Pt₂Ni₃TiAl₆ (space group Amm2) was studied in PET-OMat-S (machine-learned potential) (remark: without LO-TO splitting), where its maximum zone-center phonon frequency (no LO-TO splitting) equals 371 cm^-1.

LaVO4 (space group P21/c) was studied in vdW-DF3-opt2 (remark: without LO-TO splitting), where its maximum zone-center phonon frequency (no LO-TO splitting) equals 878 cm^-1. In the lab, it shows a highest zone-centre phonon of 882 cm⁻¹ (single crystal, polarized Raman).

Within r²SCAN+SOC, conduction-band electrons in KH (space group Fm3̄m) is found to have a thermoelectric power at 900 K and a carrier density of 1e+18 cm⁻³ of -683 μV/K, a thermoelectric power at 900 K and a carrier density of 1e+19 cm⁻³ of -485 μV/K, a thermoelectric power at 900 K and a carrier density of 1e+20 cm⁻³ of -290 μV/K and a thermoelectric power at 900 K and a carrier density of 1e+21 cm⁻³ of -118 μV/K.

Ba₂InBi₂ (space group P4/mbm) was studied in r²SCAN+rVV10, where its absorption cross section per unit volume of a small sphere in water from 400 to 700 nm equals 13 μm²/μm³ and its absorption cross section per unit volume of a small sphere in water from 700 to 1350 nm equals 8.0 μm²/μm³.

Within r²SCAN+rVV10 with HSE06 band edges, the P6₃/mmc BN(0001)/P312 SrGeTeO₆(0001) interface is found to have a valence band offset E_v(BN) − E_v(SrGeTeO₆) of -0.932 eV and a conduction band offset E_c(BN) − E_c(SrGeTeO₆) of -0.662 eV.

Within DFT-r2SCAN, Zr₂CuSi₂ (space group C2/m) is found to have a V/N of 16.3 Å^3/atom.

Y2TeS2 (space group Immm) was studied in r²SCAN+rVV10, where its average Bader volume of Y equals 15.1 Å^3, its average Bader volume of Te equals 52.9 Å^3 and its average Bader volume of S equals 32.8 Å^3.

RbO3 (space group P21/c) was studied in DFT-r2SCAN, where its V/N equals 17.7 Å^3/atom.

Within DFT-r2SCAN, CmHO (space group F-43m) is found to have a ⟨V_Bader⟩(Cm) of 17.9 Å^3, an average Bader volume of O of 14.5 Å^3 and an average Bader volume of H of 8.4 Å^3.

monticellite (CaMgSiO₄) (space group Pnma) (temp. 300 K) was studied in DFT-r2SCAN, where its frequency below which phonons contribute 50% of κ_L in 100 nm grains equals 108 cm^-1 and its frequency below which phonons contribute 90% of κ_L in 100 nm grains equals 243 cm^-1.

CsH₅I₂O₆F₄ (space group P2₁/c) was studied in DFT-r2SCAN, where its bulk-to-shear modulus ratio equals 1.81, its longitudinal sound velocity equals 2.97 km/s, its shear sound velocity equals 1.67 km/s, its Debye velocity equals 1.86 km/s, its θ_Debye equals 231 K and its κ_min equals 0.61 W m⁻¹ K⁻¹.

NaIn₂WF₈ (space group C2/m) was studied in r²SCAN+U, where its In quadrupolar coupling constant C_Q (absolute value) equals 304 MHz, its highest zero-field quadrupole resonance frequency of the In nuclei equals 50.7 MHz, its principal EFG component V_zz at the W site equals -10.0 ×10²¹ V/m² and its EFG asymmetry parameter η at the W site equals 0.84.